Simulation summary

* rock-salt NaCl in Fm-3m, at 6 GPa: GGA-PBEsol direction-averaged CLTE at 300 K 18.14 ×10⁻⁶ K⁻¹, overall Grueneisen parameter (T = 300 K) 1.392, C_p(300 K) 47.42 J/(mol K), absolute entropy at 298.15 K 60.46 J/(mol K) [expt.: NaCl (Fm-3m) at ambient pressure: Grüneisen parameter 1.62 (adiabatic decompression), heat capacity 12 cal/(mol K) (298 K), standard entropy 72.38 J/(mol K) (298 K); NaCl (halite, Fm-3m) at ambient pressure: linear thermal expansion coefficient 40 10⁻⁶/K (273 to 373 K)]
* Pt in Fm-3m, at 10 GPa: PET-OMAD-S (machine-learned potential) direction-averaged CLTE at 300 K 8.013 ×10⁻⁶ K⁻¹, overall Grueneisen parameter (T = 300 K) 2.763, C_p(300 K) 24.50 J/(mol K), absolute entropy at 298.15 K 38.17 J/(mol K) [expt.: Pt (Fm-3m) at ambient pressure: linear thermal expansion coefficient 9.1 10⁻⁶/K (298 K, annealed), Grüneisen parameter 2.6, standard entropy 41.84 J/(mol K) (298 K); Pt (fcc, Fm-3m) at ambient pressure: heat capacity 25.86 J/(mol K) (298 K)]
* In2Al2Si3O10 in Fdd2: r2SCAN+rVV10, harmonic band-edge frequency ratio f_upper/f_lower of the first phononic bandgap calculated with r2SCAN (1 if no gap exists) 1.07, E_ZPE (r2SCAN) 86.7 meV per atom, r2SCAN phonon entropy S_ph(298 K) 342 J/(mol K)
* La5S8I15 in #8: a learned potential, harmonic, at constant volume, on a structure that the potential relaxed and DFT didn't MLIP harmonic C_V(298 K) 661 J/(mol K)
* WSrBa2O6 in #14: PET-MAD corrected by r2SCAN, by thermodynamic integration melting temperature 1858 K, enthalpy of fusion from a DFT-corrected potential 186 kJ/mol, ΔV_fus/V (interatomic potential with DFT correction) 24.3 % [expt.: WSrBa2O6 (phase not stated): melting point 1400 °C, or 1673 K]
* Ru2YSi2 in #139: a learned potential, quasi-harmonic to first order, at constant pressure, on a structure that the potential relaxed and DFT didn't molar heat capacity C_p at 300 K using a machine-learning force field 110.5 J/(mol K)
* TiTaH3 in P4/nmm, element: H: PET-OMat, harmonic (on a structure that the potential relaxed and DFT didn't) upper-to-lower edge frequency ratio of the lowest phonon band gap (machine-learning potential, 1 if no gap) 3.35, ZPE (MLIP) 147.1 meV per atom, vibrational entropy at 298 K from a machine-learning potential 67.5 J/(mol K), MLIP harmonic C_V(298 K) 54.5 J/(mol K), average vibrational frequency of H from a machine-learning potential 1198 cm-1, rms displacement of H along one axis at 298 K from a machine-learned potential 0.138 Å
* D022 TiAl3 in I4/mmm: GGA-PBEsol wavenumber of the lowest-lying optical phonon at the Brillouin zone centre (negative if imaginary) 202.9 cm-1, direction-averaged CLTE at 300 K 10.57 ×10⁻⁶ K⁻¹, CTE perpendicular to c at 300 K 10.69 ×10⁻⁶ K⁻¹, CTE ∥ c at 300 K 10.32 ×10⁻⁶ K⁻¹, overall Grueneisen parameter (T = 300 K) 1.495, C_p(300 K) 89.92 J/(mol K) [expt.: linear thermal expansion coefficient 13.5 10⁻⁶/K, linear thermal expansion coefficient 14 10⁻⁶/K, heat capacity 90.48 J/(mol K) (powder, 298.15 K, adiabatic calorimetry)]